DFT (PBE) run on antifluorite ORb₂ finished: lowest q = 0 optical phonon frequency ν_opt (minus sign if imaginary) = 99.97 cm-1, orientation-averaged linear thermal expansion coefficient αL(300 K) = 45.40 ×10⁻⁶ K⁻¹, Grüneisen constant γ at 300 K = 2.098, heat capacity Cp at 300 K = 78.84 J/(mol K), S at 298.15 K = 135.21 J/(mol K); vs observed: heat capacity = 74 J/(mol K) (298.15 K)
DFT (PBEsol) run on CdS₃Zn₂ (P3m1, no. 156) finished: lowest q = 0 optical phonon frequency ν_opt (minus sign if imaginary) = 43.17 cm-1, orientation-averaged linear thermal expansion coefficient αL(300 K) = 5.388 ×10⁻⁶ K⁻¹, α⊥c(300 K) = 6.228 ×10⁻⁶ K⁻¹, linear expansion coefficient α∥c at 300 K = 3.709 ×10⁻⁶ K⁻¹, Grüneisen constant γ at 300 K = 0.637, heat capacity Cp at 300 K = 136.98 J/(mol K)
PET-OMAD-S (machine-learned potential) run on Mo₂Ta (I4/mmm, no. 139) finished: lowest q = 0 optical phonon frequency ν_opt (minus sign if imaginary) = 160.2 cm-1, orientation-averaged linear thermal expansion coefficient αL(300 K) = 5.271 ×10⁻⁶ K⁻¹, α⊥c(300 K) = 5.001 ×10⁻⁶ K⁻¹, linear expansion coefficient α∥c at 300 K = 5.809 ×10⁻⁶ K⁻¹, Grüneisen constant γ at 300 K = 1.530, heat capacity Cp at 300 K = 70.68 J/(mol K)
PET-OMAD-S (machine-learned potential) run on Ga3As2Sb (I-4m2) finished: lowest q = 0 optical phonon frequency ν_opt (minus sign if imaginary) = 60.76 cm-1, orientation-averaged linear thermal expansion coefficient αL(300 K) = 7.030 ×10⁻⁶ K⁻¹, Grüneisen constant γ at 300 K = 0.751, heat capacity Cp at 300 K = 141.84 J/(mol K), S at 298.15 K = 212.88 J/(mol K)
DFT (PBEsol) run on InLi₂Mg (Fm-3m, no. 225) finished: lowest q = 0 optical phonon frequency ν_opt (minus sign if imaginary) = 146.8 cm-1, orientation-averaged linear thermal expansion coefficient αL(300 K) = 31.18 ×10⁻⁶ K⁻¹, Grüneisen constant γ at 300 K = 1.516, heat capacity Cp at 300 K = 93.72 J/(mol K), S at 298.15 K = 119.40 J/(mol K)
DFT (PBEsol) run on AlB2-type B₂V (P6/mmm, no. 191), at 5 GPa finished: lowest q = 0 optical phonon frequency ν_opt (minus sign if imaginary) = 499.2 cm-1, orientation-averaged linear thermal expansion coefficient αL(300 K) = 4.954 ×10⁻⁶ K⁻¹, α⊥c(300 K) = 3.131 ×10⁻⁶ K⁻¹, linear expansion coefficient α∥c at 300 K = 8.599 ×10⁻⁶ K⁻¹, Grüneisen constant γ at 300 K = 1.439, heat capacity Cp at 300 K = 44.73 J/(mol K); vs observed: B2V (AlB2 type, P6/mmm) at ambient pressure: heat capacity = 46.98 J/(mol K); B2V (P6/mmm) at ambient pressure: linear thermal expansion coefficient = 7.5 10⁻⁶/K (293 to 1273 K), linear thermal expansion coefficient = 4.7 10⁻⁶/K (in the basal plane, 300 K, high-temperature X-ray powder diffraction), linear thermal expansion coefficient = 7.6 10⁻⁶/K
PET-OMAD-S (machine-learned potential) run on C₂Hf₂NNb (I4mm, no. 107) finished: lowest q = 0 optical phonon frequency ν_opt (minus sign if imaginary) = 123.0 cm-1, orientation-averaged linear thermal expansion coefficient αL(300 K) = 6.817 ×10⁻⁶ K⁻¹, Grüneisen constant γ at 300 K = 1.876, heat capacity Cp at 300 K = 115.20 J/(mol K), S at 298.15 K = 122.52 J/(mol K)
PET-OMAD-S (machine-learned potential) run on NbW₂ (I4/mmm, no. 139) finished: lowest q = 0 optical phonon frequency ν_opt (minus sign if imaginary) = 148.4 cm-1, orientation-averaged linear thermal expansion coefficient αL(300 K) = 5.150 ×10⁻⁶ K⁻¹, α⊥c(300 K) = 5.463 ×10⁻⁶ K⁻¹, linear expansion coefficient α∥c at 300 K = 4.523 ×10⁻⁶ K⁻¹, Grüneisen constant γ at 300 K = 1.551, heat capacity Cp at 300 K = 71.31 J/(mol K)
DFT (PBEsol) run on L12 LaTl3 (Pm-3m) finished: lowest q = 0 optical phonon frequency ν_opt (minus sign if imaginary) = 58.36 cm-1, orientation-averaged linear thermal expansion coefficient αL(300 K) = 18.87 ×10⁻⁶ K⁻¹, Grüneisen constant γ at 300 K = 2.043, heat capacity Cp at 300 K = 103.80 J/(mol K), S at 298.15 K = 216.92 J/(mol K)
PET-OMAD-S (machine-learned potential) run on MgCu2-type BaPt₂ finished: lowest q = 0 optical phonon frequency ν_opt (minus sign if imaginary) = 82.91 cm-1, orientation-averaged linear thermal expansion coefficient αL(300 K) = 12.09 ×10⁻⁶ K⁻¹, Grüneisen constant γ at 300 K = 2.093, heat capacity Cp at 300 K = 75.00 J/(mol K), S at 298.15 K = 134.82 J/(mol K)
DFT (PBEsol) run on Al₃As₂P (I-4m2, no. 119) finished: lowest q = 0 optical phonon frequency ν_opt (minus sign if imaginary) = 88.47 cm-1, one-third of the trace of the high-frequency dielectric tensor = 9.150, orientation-averaged linear thermal expansion coefficient αL(300 K) = 3.568 ×10⁻⁶ K⁻¹, Grüneisen constant γ at 300 K = 0.505, heat capacity Cp at 300 K = 129.96 J/(mol K), S at 298.15 K = 153.24 J/(mol K)
PET-OMAD-S (machine-learned potential) run on CO2 (I-42d) finished: lowest q = 0 optical phonon frequency ν_opt (minus sign if imaginary) = 344.8 cm-1, orientation-averaged linear thermal expansion coefficient αL(300 K) = 5.991 ×10⁻⁶ K⁻¹, α⊥c(300 K) = 9.841 ×10⁻⁶ K⁻¹, linear expansion coefficient α∥c at 300 K = -1.711 ×10⁻⁶ K⁻¹, Grüneisen constant γ at 300 K = 1.032, heat capacity Cp at 300 K = 33.84 J/(mol K)
PET-OMAD-S (machine-learned potential) run on InNaO₂ (R-3m, no. 166) finished: lowest q = 0 optical phonon frequency ν_opt (minus sign if imaginary) = 142.8 cm-1, orientation-averaged linear thermal expansion coefficient αL(300 K) = 13.95 ×10⁻⁶ K⁻¹, α⊥c(300 K) = 14.79 ×10⁻⁶ K⁻¹, linear expansion coefficient α∥c at 300 K = 12.26 ×10⁻⁶ K⁻¹, Grüneisen constant γ at 300 K = 1.335, heat capacity Cp at 300 K = 85.72 J/(mol K)
PET-OMAD-S (machine-learned potential) run on RbBiS2 (R-3m) finished: lowest q = 0 optical phonon frequency ν_opt (minus sign if imaginary) = 54.77 cm-1, orientation-averaged linear thermal expansion coefficient αL(300 K) = 23.36 ×10⁻⁶ K⁻¹, α⊥c(300 K) = 18.49 ×10⁻⁶ K⁻¹, linear expansion coefficient α∥c at 300 K = 33.10 ×10⁻⁶ K⁻¹, Grüneisen constant γ at 300 K = 1.966, heat capacity Cp at 300 K = 99.80 J/(mol K)
DFT (PBEsol) run on rhombohedral Sb, at 2 GPa finished: lowest q = 0 optical phonon frequency ν_opt (minus sign if imaginary) = 79.23 cm-1, orientation-averaged linear thermal expansion coefficient αL(300 K) = 8.165 ×10⁻⁶ K⁻¹, Grüneisen constant γ at 300 K = 0.943, heat capacity Cp at 300 K = 24.72 J/(mol K), S at 298.15 K = 45.10 J/(mol K); vs observed: Sb (R-3m) at ambient pressure: Grüneisen parameter = 0.92 (expansion); Sb (metal, R-3m) at ambient pressure: standard entropy = 45.69 J/(mol K) (298 K); Sb (rhombohedral, R-3m) at ambient pressure: heat capacity = 25.1 J/(mol K) (293 K); Sb (trigonal, R-3m) at ambient pressure: linear thermal expansion coefficient = 11 10⁻⁶/K
DFT (PBEsol) run on Ni₂Si₂Y (I4/mmm, no. 139) finished: lowest q = 0 optical phonon frequency ν_opt (minus sign if imaginary) = 139.8 cm-1, orientation-averaged linear thermal expansion coefficient αL(300 K) = 9.644 ×10⁻⁶ K⁻¹, Grüneisen constant γ at 300 K = 1.669, heat capacity Cp at 300 K = 114.40 J/(mol K), S at 298.15 K = 133.00 J/(mol K)
PET-OMAD-S (machine-learned potential) run on CdZnSe2 (R3m) finished: lowest q = 0 optical phonon frequency ν_opt (minus sign if imaginary) = 42.45 cm-1, orientation-averaged linear thermal expansion coefficient αL(300 K) = 6.046 ×10⁻⁶ K⁻¹, Grüneisen constant γ at 300 K = 0.634, heat capacity Cp at 300 K = 95.92 J/(mol K), S at 298.15 K = 158.32 J/(mol K)
PET-OMAD-S (machine-learned potential) run on Hf2ZrC2N (I4mm) finished: lowest q = 0 optical phonon frequency ν_opt (minus sign if imaginary) = 125.7 cm-1, orientation-averaged linear thermal expansion coefficient αL(300 K) = 6.256 ×10⁻⁶ K⁻¹, Grüneisen constant γ at 300 K = 1.679, heat capacity Cp at 300 K = 115.50 J/(mol K), S at 298.15 K = 120.18 J/(mol K)
DFT (PBEsol) run on Al₃InP₄ (R3m, no. 160) finished: lowest q = 0 optical phonon frequency ν_opt (minus sign if imaginary) = 54.84 cm-1, orientation-averaged linear thermal expansion coefficient αL(300 K) = 3.422 ×10⁻⁶ K⁻¹, Grüneisen constant γ at 300 K = 0.510, heat capacity Cp at 300 K = 169.92 J/(mol K), S at 298.15 K = 190.08 J/(mol K)
DFT (PBEsol) run on hcp Sc (P6₃/mmc, no. 194) finished: lowest q = 0 optical phonon frequency ν_opt (minus sign if imaginary) = 135.7 cm-1, orientation-averaged linear thermal expansion coefficient αL(300 K) = 8.911 ×10⁻⁶ K⁻¹, Grüneisen constant γ at 300 K = 0.877, heat capacity Cp at 300 K = 25.10 J/(mol K), S at 298.15 K = 34.01 J/(mol K); vs observed: linear thermal expansion coefficient = 10.2 10⁻⁶/K (hexagonal), Grüneisen parameter = 1.17, heat capacity = 25.5 J/(mol K) (298.15 K, evaluated compilation), standard entropy = 8.2 cal/(mol K) (hcp, 298.15 K)
DFT (PBEsol) run on NbP (I4₁md, no. 109), at 12 GPa finished: lowest q = 0 optical phonon frequency ν_opt (minus sign if imaginary) = 199.2 cm-1, orientation-averaged linear thermal expansion coefficient αL(300 K) = 3.989 ×10⁻⁶ K⁻¹, Grüneisen constant γ at 300 K = 1.279, heat capacity Cp at 300 K = 41.60 J/(mol K), S at 298.15 K = 38.74 J/(mol K)
DFT (PBEsol) run on TaMo (P4/nmm) finished: lowest q = 0 optical phonon frequency ν_opt (minus sign if imaginary) = 134.4 cm-1, orientation-averaged linear thermal expansion coefficient αL(300 K) = 5.443 ×10⁻⁶ K⁻¹, Grüneisen constant γ at 300 K = 1.657, heat capacity Cp at 300 K = 48.22 J/(mol K), S at 298.15 K = 63.96 J/(mol K)
PET-OMAD-S (machine-learned potential) run on 2H-AgGaO₂ finished: lowest q = 0 optical phonon frequency ν_opt (minus sign if imaginary) = 33.01 cm-1, orientation-averaged linear thermal expansion coefficient αL(300 K) = 8.543 ×10⁻⁶ K⁻¹, α⊥c(300 K) = 11.18 ×10⁻⁶ K⁻¹, linear expansion coefficient α∥c at 300 K = 3.281 ×10⁻⁶ K⁻¹, Grüneisen constant γ at 300 K = 1.316, heat capacity Cp at 300 K = 81.08 J/(mol K)
DFT (PBEsol) run on 3R-CuLaO₂ finished: lowest q = 0 optical phonon frequency ν_opt (minus sign if imaginary) = 112.8 cm-1, Grüneisen constant γ at 300 K = 0.426, heat capacity Cp at 300 K = 84.08 J/(mol K), S at 298.15 K = 110.40 J/(mol K)